r2SCAN gives Ba8Sn2Bi in C2/m a bulk modulus of 17 GPa.
r2SCAN predicts that rhombohedral magnesium sulfide in R3m has a bulk modulus of 60 GPa. When MgS (Fm-3m) is measured, the bulk modulus is 78.9 GPa (powder, high-pressure equation of state).